Calculated properties

Formula & Symmetry & Case & Method & Remark & Result & measured \\
\hline
InTi2ZrB & P4/mmm & - & HISS & - & N(E) within ~0.2 eV of E_F 0.442 states/eV per atom & - \\
Ga2InN2As & Imm2 & - & TASK & - & N(E) within ~0.2 eV of E_F 0.156 states/eV per atom & - \\
(101)-oriented AuNiBaP surface & P4/nmm & 7.3 Å thick & r2SCAN+SOC & doubtful & N(E) within ~0.2 eV of E_F 0.683 states/eV per atom & - \\
RuSe2 & P6_3/mmc & - & LDA & - & N(E) within ~0.2 eV of E_F 1.020 states/eV per atom & - \\
CaBe2Ge2-type Ir2YSi2 & - & - & LDA & - & N(E) within ~0.2 eV of E_F 0.509 states/eV per atom & - \\
AgZnSc2 & Fm-3m & - & SOGGA & - & N(E) within ~0.2 eV of E_F 0.885 states/eV per atom; Fermi velocity averaged over the Fermi surface 3.788 10⁵ m/s & - \\
AuAg7 & C2/m & in the Ag7Cu lattice & HISS & - & N(E) within ~0.2 eV of E_F 0.197 states/eV per atom & - \\
rock-salt YS & Fm-3m & - & r2SCAN & - & N(E) within ~0.2 eV of E_F 0.438 states/eV per atom; Fermi velocity averaged over the Fermi surface 9.031 10⁵ m/s; G_H 49.57 GPa; E_Hill 127.7 GPa; elastic modulus C11 246.5 GPa; elastic modulus C12 27.48 GPa & shear modulus = 48.88 GPa (single crystal, isotropic average of ultrasonic single-crystal elastic constants), Young's modulus = 125.5 GPa (single crystal, isotropic average of ultrasonic single-crystal elastic constants), C11 = 250 GPa, C12 = 20 GPa \\
GaNi7As2 & I4/mmm & -1% biaxial strain parallel to (001) & mBEEF & - & N(E) within ~0.2 eV of E_F 0.413 states/eV per atom & - \\
Zn2AgCu & Fm-3m & in the PdAgZn2 lattice & HISS & - & N(E) within ~0.2 eV of E_F 0.209 states/eV per atom; Fermi velocity averaged over the Fermi surface 16.53 10⁵ m/s & - \\
VMo8 & I4/mmm & +0.8% biaxial strain in the (001) plane & PBEsol & - & N(E) within ~0.2 eV of E_F 0.565 states/eV per atom; total energy per atom referenced to zero strain 2.911 meV/atom; mean biaxial stress (tension positive) 4.046 GPa & - \\
NbS & P4/nmm & - & LDA (VWN) & - & N(E) within ~0.2 eV of E_F 0.732 states/eV per atom & - \\
IrLaAs & I4_1md & -1.5% uniaxial strain parallel to [100] & optB88-vdW & doubtful: the average over energy may be far from the value at the Fermi level itself, and can even change the other way & N(E) within ~0.2 eV of E_F 0.566 states/eV per atom & - \\
Zn4N & Pm-3m & - & vdW-DF-cx & - & N(E) within ~0.2 eV of E_F 0.314 states/eV per atom; G_H 33.92 GPa; E_Hill 92.01 GPa; elastic modulus C11 147.0 GPa; elastic modulus C12 86.60 GPa; elastic modulus C44 36.66 GPa & - \\
Co3IrRu & Imm2 & - & PBEsol & - & N(E) within ~0.2 eV of E_F 1.377 states/eV per atom; spin polarization near the Fermi level 7.36 %; G_H 171.9 GPa; E_Hill 430.4 GPa; max. atomic spin moment m_s 0.799 μ_B; Voigt-Reuss-Hill Poisson ratio ν_VRH 0.252 & - \\
CuAgBa2 & P4/mmm & - & r2SCAN+D3(BJ) & - & N(E) within ~0.2 eV of E_F 0.913 states/eV per atom & - \\